{"compound": "lithium zinc oxide (Li₄Zn₃O₅)", "space_group": "C2", "method": "r2SCAN", "net magnetic moment μ [μB per atom]": 0.0}
{"compound": "Nb₂MoCN₂", "space_group": "P-6m2", "method": "PBEsol", "remark": "without LO-TO splitting", "maximum zone-center phonon frequency (no LO-TO splitting) [1/cm]": 694}
{"compound": "NaCl-type lithium iodide", "method": "PBE0@PBE", "calculated bandgap [eV]": 6.0, "observed": "band gap 6.4 eV"}
{"compound": "intermetallic RbIn₄", "space_group": "I4/mmm", "method": "r2SCAN", "electrical resistivity at 300 K [uOhm cm]": 23}
{"compound": "rubidium tin arsenide (RbSn₃As₃)", "space_group": "Pnma", "method": "HSE06", "calculated minimum direct band gap [eV]": 1.17}
{"compound": "NH₄Sn₂I₅", "space_group": "P31m", "method": "HSE06", "calculated minimum direct band gap [eV]": 2.16}
{"compound": "In₂NAs", "space_group": "R3m", "method": "PBEsol", "unit-cell parameter a [Å]": 3.856, "lattice parameter c [Å]": 19.80, "mass per unit volume [g/cm³]": 6.226, "average nearest-neighbor distance [Å]": 2.289, "average nearest-neighbor distance around N (CN = 4) [Å]": 2.260}
{"compound": "InBr", "space_group": "Cmcm", "system": "sheet, 2 layers", "method": "vdW-DF2", "cleaving energy [J/m²]": 0.2}
{"compound": "TaO₂I", "space_group": "Cm", "method": "HSE06", "calculated minimum direct band gap [eV]": 1.68}
{"compound": "α-vanadium(V) oxide", "space_group": "Pmmn", "method": "r2SCAN", "mass per unit volume [g/cm³]": 3.39, "decomposition energy (negative if stable) [meV/atom]": -53, "cohesive energy of the solid [eV/atom]": 5.83, "observed": "density 3.36 g/cm³ (orthorhombic), cohesive energy 5.6292 eV per atom (0 K)"}
{"compound": "NaCl-type lanthanum monotelluride", "method": "r2SCAN", "mass per unit volume [g/cm³]": 6.46, "cohesive energy of the solid [eV/atom]": 4.94, "density of states at the Fermi energy [per eV per atom]": 0.71, "observed": "density 6.68 g/cm³ (cubic, theoretical density)"}
{"compound": "indium aluminum phosphide (InAlP₂)", "space_group": "P3m1", "method": "GLLB-SC", "CBM effective mass [m_0]": 0.37}